{"formula": "ordered Cd0.4Hg0.6Te", "sg": "R3m, no. 160", "case": "-3% biaxial (0001) strain at constant perpendicular cell length", "xc": "SevenNet-l3i5 (machine-learned potential)", "remark": "without LO-TO splitting", "highest optical phonon frequency at Γ [cm-1]": 149}
{"formula": "Au1 F1 K2", "sg": "R-3m, no. 166", "xc": "PBEsol", "remark": "without LO-TO splitting", "highest optical phonon frequency at Γ [cm-1]": 182}
{"formula": "Cu2GeS3", "sg": "Imm2", "case": "-1.2% uniaxial strain along [001]", "xc": "PBEsol", "remark": "without LO-TO splitting", "highest optical phonon frequency at Γ [cm-1]": 386}
{"formula": "cubic spinel Zn2GeO4", "sg": "Fd-3m", "xc": "r²SCAN", "remark": "without LO-TO splitting", "highest optical phonon frequency at Γ [cm-1]": 753, "experiment": "Zn2GeO4 (R-3): highest zone-centre phonon = 802 cm⁻¹ (micro-Raman)"}